| formula | space group | case | expt. | theory | remark | result |
|---|---|---|---|---|---|---|
| copper cadmium germanium sulfide | I-42m, No. 121 | temperature: 300 | - | Boltzmann equation in r2SCAN | - | avg. lattice thermal conductivity (LTC) at 300 K with the r2SCAN meta-GGA 5.07 W m-1 K-1; minimum over directions of the lattice thermal conductivity κ_l at 300 K from r2SCAN Boltzmann transport 4.37 W m-1 K-1; lattice thermal conductivity anisotropy ratio κ_max/κ_min at 300 K (BTE, r2SCAN) 1.24; r2SCAN Boltzmann-equation mean phonon linewidth relative to frequency at 300 K 2.53 %; off-diagonal share of the lattice thermal conductivity at 300 K from r2SCAN Boltzmann transport 2.46 % |
| K2B2S5 | Pbcn, No. 60 | temperature: 300 | - | Boltzmann equation in r2SCAN | relaxed again to a volume 9% smaller than its try's | avg. lattice thermal conductivity (LTC) at 300 K with the r2SCAN meta-GGA 0.47 W m-1 K-1; minimum over directions of the lattice thermal conductivity κ_l at 300 K from r2SCAN Boltzmann transport 0.46 W m-1 K-1; lattice thermal conductivity anisotropy ratio κ_max/κ_min at 300 K (BTE, r2SCAN) 1.09; r2SCAN Boltzmann-equation mean phonon linewidth relative to frequency at 300 K 7.76 %; off-diagonal share of the lattice thermal conductivity at 300 K from r2SCAN Boltzmann transport 48.62 % |
| rutile germanium dioxide | - | temperature: 300 | GeO2 (P42/mnm): thermal conductivity = 52.9 W/(m K) (film, 1100 nm, along c, 300 K, time-domain thermoreflectance) | Boltzmann equation in r2SCAN | - | avg. lattice thermal conductivity (LTC) at 300 K with the r2SCAN meta-GGA 46.8 W m-1 K-1; minimum over directions of the lattice thermal conductivity κ_l at 300 K from r2SCAN Boltzmann transport 39.04 W m-1 K-1; lattice thermal conductivity anisotropy ratio κ_max/κ_min at 300 K (BTE, r2SCAN) 1.59; r2SCAN Boltzmann-equation mean phonon linewidth relative to frequency at 300 K 0.86 %; off-diagonal share of the lattice thermal conductivity at 300 K from r2SCAN Boltzmann transport 0.57 % |
| NaMgCl3 | Pnma | temperature: 300 | - | Boltzmann equation in r2SCAN | - | avg. lattice thermal conductivity (LTC) at 300 K with the r2SCAN meta-GGA 1.3 W m-1 K-1; minimum over directions of the lattice thermal conductivity κ_l at 300 K from r2SCAN Boltzmann transport 1.21 W m-1 K-1; lattice thermal conductivity anisotropy ratio κ_max/κ_min at 300 K (BTE, r2SCAN) 1.13; r2SCAN Boltzmann-equation mean phonon linewidth relative to frequency at 300 K 5.80 %; off-diagonal share of the lattice thermal conductivity at 300 K from r2SCAN Boltzmann transport 34.00 % |
| BeGe2Si3As2 | P-4m2, No. 115 | temperature: 300 | - | Boltzmann equation in r2SCAN | - | avg. lattice thermal conductivity (LTC) at 300 K with the r2SCAN meta-GGA 90.7 W m-1 K-1; minimum over directions of the lattice thermal conductivity κ_l at 300 K from r2SCAN Boltzmann transport 70.45 W m-1 K-1; lattice thermal conductivity anisotropy ratio κ_max/κ_min at 300 K (BTE, r2SCAN) 1.43; r2SCAN Boltzmann-equation mean phonon linewidth relative to frequency at 300 K 0.26 %; off-diagonal share of the lattice thermal conductivity at 300 K from r2SCAN Boltzmann transport 0.07 % |
| TaZnO3 | P-31m, No. 162 | temperature: 300 | - | Boltzmann equation in r2SCAN | - | avg. lattice thermal conductivity (LTC) at 300 K with the r2SCAN meta-GGA 1.8 W m-1 K-1; minimum over directions of the lattice thermal conductivity κ_l at 300 K from r2SCAN Boltzmann transport 0.89 W m-1 K-1; lattice thermal conductivity anisotropy ratio κ_max/κ_min at 300 K (BTE, r2SCAN) 2.47; r2SCAN Boltzmann-equation mean phonon linewidth relative to frequency at 300 K 7.70 %; off-diagonal share of the lattice thermal conductivity at 300 K from r2SCAN Boltzmann transport 22.00 % |
| ordered Mg0.75Zn0.25Se | Pmn2_1, No. 31 | temperature: 300 | - | Boltzmann equation in r2SCAN | - | avg. lattice thermal conductivity (LTC) at 300 K with the r2SCAN meta-GGA 12.3 W m-1 K-1; minimum over directions of the lattice thermal conductivity κ_l at 300 K from r2SCAN Boltzmann transport 11.84 W m-1 K-1; lattice thermal conductivity anisotropy ratio κ_max/κ_min at 300 K (BTE, r2SCAN) 1.07; r2SCAN Boltzmann-equation mean phonon linewidth relative to frequency at 300 K 0.83 %; off-diagonal share of the lattice thermal conductivity at 300 K from r2SCAN Boltzmann transport 1.07 % |
| Al2ZnGeAs4 | I-42m, No. 121 | temperature: 300 | - | Boltzmann equation in r2SCAN | - | avg. lattice thermal conductivity (LTC) at 300 K with the r2SCAN meta-GGA 29.3 W m-1 K-1; minimum over directions of the lattice thermal conductivity κ_l at 300 K from r2SCAN Boltzmann transport 28.85 W m-1 K-1; lattice thermal conductivity anisotropy ratio κ_max/κ_min at 300 K (BTE, r2SCAN) 1.02; r2SCAN Boltzmann-equation mean phonon linewidth relative to frequency at 300 K 0.43 %; off-diagonal share of the lattice thermal conductivity at 300 K from r2SCAN Boltzmann transport 0.31 % |
| Be38Pt9HfLu2Li4 | Imm2, No. 44 | temperature: 300 | - | Boltzmann equation in r2SCAN | - | avg. lattice thermal conductivity (LTC) at 300 K with the r2SCAN meta-GGA 5.82 W m-1 K-1; mean fractional phonon linewidth ⟨Γ/ω⟩ at T = 300 K from r²SCAN 1.0 % |